Simulation summary

Compound; Space group; Functional; n_max − n_min; Optical refractive index; measured
Bi2SnS4; R-3m; r²SCAN, of the electrons alone; 0.890; 3.777; -
PbCdGeS4; I-4; r²SCAN, of the electrons alone, at long wavelengths; 0.015; 2.715; -
1T-Sc2CCl2; P-3m1; r²SCAN, of the electrons alone, at long wavelengths; 0.811; 2.595; -
tungsten diselenide (WSe2); P-6m2; r²SCAN, of the electrons alone; 1.520; 3.199; "WSe2 (P63/mmc): refractive index = 4.5; WSe2 (layered, uniaxial, P63/mmc): size of the birefringence = 1.34 (at 1550 nm, optically negative, spectroscopic ellipsometry)"
barium zinc oxysulfide (BaZnOS); Cmcm; r²SCAN, of the electrons alone; 0.164; 2.188; -
NaAlSiO4; Pc; r²SCAN, of the electrons alone, at long wavelengths; 0.007; 1.519; "NaAlSiO4 (nepheline, P63): size of the birefringence = 0.005 (single crystal, at 589 nm); NaAlSiO4 (nephelite, P63): refractive index = 1.537 (at 589 nm, single value)"
molybdenum ditelluride (MoTe2); P6_3/mmc; HSE06+D3, of the electrons alone, at long wavelengths; 0.892; 4.060; size of the birefringence = 1.54 (roughly, negative, for light of 1,550 nm, by spectroscopic ellipsometry, on exfoliated multilayer flakes), refractive index = 4.84 (2H, at 1550 nm, in the basal plane, spectroscopic ellipsometry)
BaCaNCl; R3m; r²SCAN, of the electrons alone; 0.183; 2.190; -
KCl2F; P-6m2; HSE06, of the electrons alone, at long wavelengths; 0.459; 1.502; -
ScTeCl; Cccm; r²SCAN, of the electrons alone, at long wavelengths; 0.681; 2.525; -
CsNaS; P4/nmm; r²SCAN, of the electrons alone, at long wavelengths; 0.004; 1.897; -
ordered TlI1.5Br0.5; I4mm; r²SCAN, of the electrons alone, at long wavelengths; 0.944; 2.483; -
K2BeSe2; Ibam; r²SCAN, of the electrons alone; 0.134; 1.948; -
Li2BeF4; R-3; r²SCAN, of the electrons alone, at long wavelengths; 0.005; 1.333; size of the birefringence = 0.006 (rhombohedral), refractive index = 1.3 (rhombohedral)
O-form phosphorus(V) oxide; -; HSE06, of the electrons alone, at long wavelengths; 0.045; 1.525; size of the birefringence = 0.044 (orthorhombic (metastable)), refractive index = 1.578 (O-form, orthorhombic, at 589 nm, middle principal value)
Tl2SnSb2S6; P-3; r²SCAN, of the electrons alone, at long wavelengths; 0.192; 2.794; -